Calculated properties

Ca1 Cr1 Os1 P2 in I-4m2
functional: HSE06
computed electronic band gap: 0.00 eV

Al2 As4 B1 Ga1 in Amm2
functional: LDA
min. optical phonon freq. at Γ (imag. as negative): 52.96 1/cm

Na1 P1 S2 in Cc
functional: r2SCAN+rVV10
shear modulus G: 10 GPa
modulus of elasticity: 25 GPa

tetragonal HfO2, holes
functional: r2SCAN + spin-orbit coupling
(PF/τ)_max (300 K): 57 ×10¹⁰ W/(m K² s)
(PF/τ)_max (600 K): 96 ×10¹⁰ W/(m K² s)
(PF/τ)_max (900 K): 120 ×10¹⁰ W/(m K² s)

Al1 Pt1 Zr1 in P6_3/mmc
functional: EAM (force field)
min. optical phonon freq. at Γ (imag. as negative): 28.25 1/cm

C16H16N4O4 in P-1
functional: r2SCAN+rVV10
cell volume per atom: 8.4 Å³/atom
lab value: volume = 9.07 Å³/atom (90 K, diffraction)

Ba3MgNb2O9 in P-3m1
functional: r2SCAN
incompressibility: 142 GPa

Cu2 Mg2 Sc1 in P-1
functional: r2SCAN
remark: doubtful: the cells may differ in a second way, such as a distortion that only some of them made, so their differences needn't come from the stated change
density of states N(E) averaged over approximately E_F ± 0.4 eV: 0.508 states/eV per atom

Tl4S3 in P21/c, (100) surface, ending in S over 2 Tl, from the bulk band edges
functional: r2SCAN+rVV10
E_vac − E_VBM: 4.44 eV

S2 Zr1 in P2_1/m, calculated at 600 K
functional: r2SCAN
phonon thermal conductivity: 4.6 W m-1 K-1
lattice contribution to thermal conductivity in the isotopically pure limit: 4.6 W m-1 K-1
κ_lat (grain size 100 nm): 3.3 W m-1 K-1
lattice heat diffusivity: 2.3 mm²/s
C_V per unit volume: 1.96 MJ/(m³ K)
anharmonic linewidth/frequency (heat-capacity-weighted, %): 2.2

Br1 C2 N1 O1 in P-1, at the lattice parameters of C2ClNO
functional: HSE06+D3
computed electronic band gap: 4.30 eV

Cd1 S3 Si1 in R-3
functional: PET-OMat-S+D3(BJ) (machine-learned potential)
remark: without LO-TO splitting
maximum zone-center phonon frequency (no LO-TO splitting): 452 1/cm

Ca3 Cu2 Sb4 Zn2 in P-3m1, Cd atom occupying a Zn lattice site, 1 out of 6
functional: rev-vdW-DF2
remark: doubtful: it includes the strain energy of another functional's geometry
energy of substitution: 0.07 eV

Al1 Ga2 Lu1 Ni4 in R-3m, +1% biaxial strain in (10-10), no Poisson relaxation
functional: HSE06
computed electronic band gap: 0.00 eV

Nd(SO4)(OH) in P21/c, Zr on Nd's site, in the growth that favours it most
functional: r2SCAN with HSE06 band edges
defect formation energy E^f for a mid-gap Fermi level: 1.85 eV

Co1 F4 Fr1 in P-1
functional: r2SCAN+U
absolute local spin moment on Co including SOC: 3.04 Bohr magnetons